CsLiFeS2 in C2/m by r²SCAN => cell volume per atom 23.1 A^3/atom
Ca(OH)2 (calcium hydroxide) in Pna21 by r2SCAN+D3 => cell volume per atom 10.3 A^3/atom; vs measured: Ca(OH)2 (P-3m1): volume 10.96 Å³/atom (diffraction)
HfTa4Ge3B in P-31m, spin polarization neglected by GGA-PBE => cell volume per atom 15.7 A^3/atom
Cs3YBr6 in P21/c by r2SCAN+rVV10 => cell volume per atom 42.1 A^3/atom
In3NAs2 in I-4m2 by PET-OMAD-S (machine-learned potential) => cell volume per atom 23.3 A^3/atom
Nb (niobium) in Im-3m, pressurized to 6 GPa by EAM (force field) => cell volume per atom 17.5 A^3/atom; vs measured: Nb (Im-3m) at ambient pressure: volume 18.07 Å³/atom (diffraction)
Ca6As2PI3 in C2/m by PET-OMAD-S (machine-learned potential) => cell volume per atom 29.4 A^3/atom
NbIrAl in P-62c by r²SCAN => cell volume per atom 16.0 A^3/atom
CuAl in Pm-3m by r²SCAN => cell volume per atom 12.9 A^3/atom; vs measured: CuAl (C2/m): volume 14.03 Å³/atom (diffraction)
Al3PAs2 in P3m1 by GFN1-xTB (tight binding) => cell volume per atom 21.5 A^3/atom
Ba2LaSbO6 in R-3 by r²SCAN => cell volume per atom 16.2 A^3/atom
CsCl-type PdCu by MACE-MPA-0 (machine-learned potential) => cell volume per atom 13.8 A^3/atom; vs measured: volume 13.34 Å³/atom (diffraction)
YMnSnO in P21/m by r²SCAN => cell volume per atom 19.8 A^3/atom
KCaI3 (potassium calcium iodide) in Cmcm by r2SCAN+rVV10 => cell volume per atom 39.3 A^3/atom
fluorite-type AuGa2, ε_[001] = +2.4%, uniaxial by CHGNet 0.3.0 (machine-learned potential) => cell volume per atom 20.0 A^3/atom; vs measured: unstrained AuGa2 (Fm-3m): volume 18.57 Å³/atom (diffraction)
hcp rhenium in P63/mmc, pressurized to 2.5 GPa by rev-vdW-DF2 => cell volume per atom 14.7 A^3/atom; vs measured: Re (P63/mmc) at ambient pressure: volume 14.71 Å³/atom (diffraction)
Li2ZnGeS4 in Pc by r²SCAN => cell volume per atom 20.1 A^3/atom; vs measured: volume 19.84 Å³/atom (296 K, diffraction)
body-centered cubic gold by GGA-PBEsol => cell volume per atom 17.0 A^3/atom; vs measured: Au (Fm-3m): volume 16.88 Å³/atom (293 K, diffraction)
CsNi3As3 in P63/m by r2SCAN+rVV10 => cell volume per atom 22.1 A^3/atom
Pd2Cu3Cd4In in R-3m by r²SCAN => cell volume per atom 16.3 A^3/atom
Na2PtBi in P63/mmc by r²SCAN => cell volume per atom 25.2 A^3/atom
Na2GeRuO6 in C2/c by r²SCAN => cell volume per atom 11.9 A^3/atom
Li2Mg in Fd-3m by MACE-MPA-0 (machine-learned potential) => cell volume per atom 19.9 A^3/atom
InGaN2 in P-4m2 by LDA => cell volume per atom 13.1 A^3/atom
WC-type molybdenum phosphide, ε_[1-100] = -1.5%, uniaxial by PET-OMAD-S (machine-learned potential) => cell volume per atom 14.0 A^3/atom; vs measured: unstrained MoP (P-6m2): volume 14.35 Å³/atom (diffraction)
Ta2TiB6 in R-3m by PET-OMAD-S (machine-learned potential) => cell volume per atom 8.8 A^3/atom
KNaF2 in Pnma by r²SCAN => cell volume per atom 15.7 A^3/atom
IrCu2Al3 in Fmm2 by GGA-PBEsol => cell volume per atom 13.8 A^3/atom
Mg3In2 in R-3m by GGA-PBE => cell volume per atom 24.3 A^3/atom
W2B3 in Cmcm by r²SCAN => cell volume per atom 9.4 A^3/atom
Ca2IrAu in Fm-3m by r²SCAN => cell volume per atom 21.2 A^3/atom
ZnCdSeTe in Pmm2 by GGA-PBEsol => cell volume per atom 28.0 A^3/atom